Calculated properties

DFT (PBEsol) run on trigonal CHfSbZr (P-3m1, No. 164) finished: mean atomic volume = 17.2 A^3/atom
HSE06 + SOC run on trigonal magnesium antimonide, p-type carriers finished: 300 K Seebeck coefficient when doped to 1e+18 carriers per cubic centimeter = 368 μV/K, 300 K Seebeck coefficient when doped to 1e+19 carriers per cubic centimeter = 185 μV/K, 300 K Seebeck coefficient when doped to 1e+20 carriers per cubic centimeter = 58 μV/K
r²SCAN+rVV10 with HSE06 band edges run on orthorhombic AlAuTe2 (Ibam, No. 72), Sb-for-Te substitution, under the most favorable growth conditions for the defect finished: E_form at the VBM (q = +1) = 1.60 eV, E_form at the VBM (q = 0) = 1.73 eV, E_form at the VBM (q = -1) = 1.98 eV
HSE06 hybrid DFT run on orthorhombic GeNi2Pt5 (Pbam, No. 55) finished: theoretical band-gap energy = 0.00 eV
r2SCAN meta-GGA run on tetragonal Au4Ba2Ga3Si (P-4m2, No. 115) finished: position of the reflectivity dip = 670 nm, reflectivity at the dip wavelength = 61 %
r2SCAN meta-GGA run on W7Mo (Im-3m), at 600 K finished: cubic-to-harmonic force ratio in percent at classical thermal displacements = 11, percentage contribution of four-phonon processes to the scattering of heat-carrying phonons = 17
r2SCAN meta-GGA run on orthorhombic B2CoMn2 (Cmmm, No. 65) finished: avg. Bader vol. (Mn) = 9.2 Å3, avg. Bader vol. (Co) = 11.8 Å3, avg. Bader vol. (B) = 7.8 Å3
r²SCAN+rVV10 run on triclinic InSe3 (P1, No. 1) finished: exfoliation energy = 17.8 meV Å⁻², exfoliation energy per atom = 80 meV atom⁻¹, vacuum level shift ΔE_vac across the layer = 0.08 eV, layer thickness between outermost atomic planes = 4.63 Å
r²SCAN+rVV10 run on I4/mcm Mo2B(001) on Im-3m W(110) finished: work of separation = 6.35 J/m^2, closest atomic contact across the interface = 2.21 Å, contact potential = 0.00119 eV
r²SCAN+U run on hexagonal cobalt(II) oxide finished: root mean square atomic displacement (Co, ∥ c, 298 K) = 0.092 Å, √⟨u_⊥c²⟩ of Co at 298 K = 0.090 Å, root mean square atomic displacement (O, ∥ c, 298 K) = 0.093 Å, √⟨u_⊥c²⟩ of O at 298 K = 0.090 Å
r²SCAN+U+rVV10 shifted to the HSE06 gap run on triclinic Cl6CsMnPb (P1, No. 1) finished: n at 589 nm along the indicatrix axis 37° from the crystallographic c axis = 1.83, refractive index at 589 nm for light polarized at 30° to a = 2.06, refractive index for 589 nm light polarised at an angle of 3° to the b-axis = 2.24
r²SCAN with HSE06 band edges run on hexagonal Ga(IO3)3 (gallium iodate) (P6_3, No. 173), Mg-for-Ga substitution, in equilibrium with the competing phases the host would decompose into finished: E_form at the VBM (q = +1) = 0.93 eV, E_form at the VBM (q = 0) = 1.36 eV, E_form at the VBM (q = -1) = 2.69 eV
r²SCAN with HSE06 band edges run on tetragonal Ga2GeSe (I-42d, No. 122), Ge vacancy defect (remark: further charges may be stable) finished: spectral width of the emission at T = 300 K (h⁺ capture, initial q = -1) = 0.31 eV
HSE06 hybrid DFT run on MgAuSn2 (Cmcm) (remark: doubtful: it includes the strain energy of another functional's geometry) finished: formation energy per atom = -0.13 eV atom⁻¹
DFT (PBEsol) run on Pb2SeS (P4/mmm), Br substituting for S, under +0.75% of biaxial strain in the (001) plane, 12.5% Br finished: cell parameter a = 4.281 Å, lattice parameter c = 6.032 Å, average bond length at the dopant site (6 nearest neighbors) = 3.195 Å, lattice volume change on a per-atom basis = 0.613 %
r²SCAN+rVV10 run on amorphous Te54As46 (remark: a learned potential made the glass; this method failed its lab check; its conductivities tend to be low) finished: thermal conductivity (Allen-Feldman, 100 K) = 0.123 W/(m K), thermal conductivity (Allen-Feldman, 150 K) = 0.128 W/(m K), thermal conductivity (Allen-Feldman, 200 K) = 0.130 W/(m K), thermal conductivity (Allen-Feldman, 250 K) = 0.131 W/(m K), thermal conductivity (Allen-Feldman, 400 K) = 0.132 W/(m K), thermal conductivity (Allen-Feldman, 500 K) = 0.132 W/(m K)
r2SCAN meta-GGA run on ZrTa3Co2 (Fmm2) finished: volume-specific absorption cross-section σ_abs/V of a small sphere in H₂O (400–700 nm) = 12 μm²/μm³, volume-specific absorption cross-section σ_abs/V of a small sphere in H₂O (700–1350 nm) = 3.7 μm²/μm³
r²SCAN+rVV10 shifted to the HSE06 gap run on triclinic C13H11NO (P-1, No. 2) finished: lowest photon energy with direct absorption coefficient α_dir ≥ 1 μm⁻¹ = 4.20 eV, theoretical E_onset − E_g = 0.12 eV, lowest photon energy with direct absorption coefficient α_dir ≥ 10 μm⁻¹ = 4.22 eV, direct-transition absorption coefficient α(589 nm) = 0.00 per μm, η_max of an ideal 0.5 μm thick solar cell (direct transitions only) = 0.0 %
r2SCAN meta-GGA run on hexagonal SrO (strontium oxide) (P6_3/mmc, No. 194), T = 600 K finished: frequency below which phonons contribute 50% of κ_L = 85 1/cm, frequency below which phonons contribute 90% of κ_L = 169 1/cm
r²SCAN+rVV10 run on rhombohedral InS2Sn (R-3m, No. 166) finished: intermediate-to-maximum principal plasma frequency ratio = 0.96, fraction of incident solar radiation absorbed by a flat surface = 53 %, luminous transmittance in daylight (10 nm film) = 29 %, Q_LSP (−ε′/ε″) at 633 nm = 0.00, optical reflectance for 633 nm light = 42 %, difference in %R between polarizations (λ = 633 nm) = 3 points
r²SCAN + SOC run on tetragonal BeMgP4Sn2 (I-4, No. 82), p-type carriers finished: 600 K Seebeck coefficient when doped to 1e+18 carriers per cubic centimeter = 636 μV/K, 600 K Seebeck coefficient when doped to 1e+19 carriers per cubic centimeter = 438 μV/K, 600 K Seebeck coefficient when doped to 1e+20 carriers per cubic centimeter = 251 μV/K, 600 K Seebeck coefficient when doped to 1e+21 carriers per cubic centimeter = 99 μV/K
HSE06 hybrid DFT run on monoclinic BaBr8LiPu2 (P2/m, No. 10) finished: theoretical direct gap E_g^dir = 0.17 eV
r2SCAN meta-GGA run on monoclinic As4Mn3Ni (P2/m, No. 10) (remark: metallic, and in good metals electrons carry most of the heat) finished: Debye temperature T_D = 323 K, theoretical minimum κ_L = 0.79 W/(m K)
r2SCAN meta-GGA run on VW3 (Fm-3m) finished: formation energy per atom = -0.09 eV atom⁻¹
r²SCAN+D3(BJ) run on monoclinic MgSe4Te2Zn5 (Cm, No. 8) (remark: doubtful) finished: mean high-frequency relative permittivity = 6.444, mean long-wavelength refractive index = 2.539
r2SCAN meta-GGA run on Ba2LaAg (P4mm) finished: electronic density of states at the Fermi level N(E_F) = 0.85 per eV per atom
r2SCAN meta-GGA run on Os3Sn7 (Im-3m) finished: elastic constant C11 = 222 GPa, elastic constant C12 = 89.0 GPa, elastic constant C44 = 24.9 GPa
HSE06 + SOC run on BiInO3 (Pcca), holes finished: 900 K Seebeck coefficient when doped to 1e+18 carriers per cubic centimeter = 807 μV/K, 900 K Seebeck coefficient when doped to 1e+19 carriers per cubic centimeter = 609 μV/K, 900 K Seebeck coefficient when doped to 1e+20 carriers per cubic centimeter = 410 μV/K, 900 K Seebeck coefficient when doped to 1e+21 carriers per cubic centimeter = 212 μV/K
r²SCAN+U run on monoclinic Hg2Mn3O8 (C2/m, No. 12), T = 600 K finished: cubic-to-harmonic force ratio in percent at classical thermal displacements = 20, percentage contribution of four-phonon processes to the scattering of heat-carrying phonons = 13, percentage contribution of tunneling to thermal conductivity = 18
DD-r²SCANH+SOC run on monoclinic CaLaLiS3 (C2/m, No. 12), in the unit cell of CaYLiS3 finished: theoretical band-gap energy = 2.56 eV
PET-MAD-S 1.6 (machine-learned potential) run on anatase (titanium dioxide), (100) in-plane biaxial strain of +2% finished: average lattice thermal conductivity at 300 K = 6.370 W/(m K), in-plane (⊥ c) lattice thermal conductivity at 300 K = 7.528 W/(m K), lattice thermal conductivity κ_L along c at 300 K = 4.054 W/(m K), isotopically pure lattice thermal conductivity κ_pure at 300 K, averaged over x, y and z = 6.382 W/(m K) [experiment: TiO2 (I41/amd): thermal conductivity = 13.9 W/(m K) (film, 345 nm, in the basal plane, 295 K, beam-offset time-domain thermoreflectance), thermal conductivity = 4.3 W/(m K) (film, 345 nm, along c, 295 K, time-domain thermoreflectance); TiO2 (anatase, I41/amd): thermal conductivity = 5.7 W/(m K) (300 nm polycrystalline sputtered film, through-thickness, electrical conductivity below 3 S/m, pulsed light heating thermoreflectance)]
LAK run on rhombohedral Al4AsP3 (R3m, No. 160) finished: conduction-band effective mass = 0.35 m₀